Formula	Symmetry	Case	experiment	Theory	Mean atomic volume [Å3/atom]
fluorite-type strontium dichloride	No. 225	+1% biaxial strain in the (001) plane	unstrained SrCl2 (Fm-3m): volume = 28.30 Å³/atom (diffraction)	PET-OMat-S (machine-learned potential)	30
MnP2 (manganese diphosphide)	No. 12	-	-	r2SCAN	13
BeCaO2	No. 33	-	-	r2SCAN	11
A-type yttrium sesquioxide	-	-	Y2O3 (Ia-3): volume = 15.07 Å³/atom (298 K, diffraction)	PBEsol	13
Na3LiTi2O6	C2/m	-	-	HSE06	10
body-centered cubic titanium	-	-	volume = 17.68 Å³/atom (298 K, diffraction)	PBEsol	17
YSeF (yttrium selenide fluoride)	No. 87	-	YSeF (Pnma): volume = 21.28 Å³/atom (diffraction)	r2SCAN	23
CuLi2P2	No. 71	-	-	r2SCAN	15
Li2SiO3	Cc	-	Li2SiO3 (Cmc21): volume = 9.83 Å³/atom (298 K, diffraction)	HSE06	10
MgGeN2 (magnesium germanium nitride)	No. 160	+1.5% biaxial strain in the (0001) plane	-	PBEsol	12
ordered BaHf0.5Ti0.5S3	No. 8	-	-	r2SCAN+rVV10	24
AgCs4Cl3	No. 221	-	-	r2SCAN+rVV10	43
WO7Se2	No. 1	-	-	r2SCAN+rVV10	14
rocksalt hafnium(III) nitride	No. 225	at 6 GPa	HfN (Fm-3m) at ambient pressure: volume = 11.53 Å³/atom (diffraction)	PBEsol	11
CuIrWTi	No. 99	-	-	r2SCAN	14
Li5Ba3Ga	P-62m	-	-	r2SCAN+rVV10	34
ordered SbOI0.5Br0.5	No. 8	-	-	r2SCAN+rVV10	24
Re4Hf9Se	No. 194	-	-	r2SCAN	20
FeAs2 (iron diarsenide)	No. 58	-	volume = 15.24 Å³/atom (diffraction)	LAK	16
SnZrSr2O6	No. 83	-0.5% biaxial strain in the (110) plane	-	PET-OMat-S (machine-learned potential)	14
AlB2N2P	No. 119	-2.4% biaxial strain in the (001) plane	-	PBE	9
K2Li12S7	P-6	-	-	r2SCAN	16
KLi2CO3F	No. 182	-	-	HSE06+D3	12
Au	Fm-3m	-	volume = 16.88 Å³/atom (293 K, diffraction)	PBE	18
Mg3Sb2 (trimagnesium diantimonide)	No. 12	-	Mg3Sb2 (P-3m1): volume = 26.18 Å³/atom (diffraction)	PBE	26
Sn3Pt3TaHf2	No. 119	-	-	PBE	21
ScHgCsSe3	No. 63	-	-	r2SCAN+rVV10	29
D022 VAl3	I4/mmm	at 3 GPa	-	PBEsol	14
alpha-quartz SiO2	P3121	+2% biaxial strain in the (0001) plane	unstrained SiO2 (P3121): volume = 12.62 Å³/atom (diffraction)	PET-OMat-S+D3(BJ) (machine-learned potential)	13
CdPb2Te3	No. 164	-	-	WC	32
Al3NiPtIr	No. 99	-	-	SevenNet-l3i5 (machine-learned potential)	14
FeNiLaCaO6	No. 7	-	-	r2SCAN	11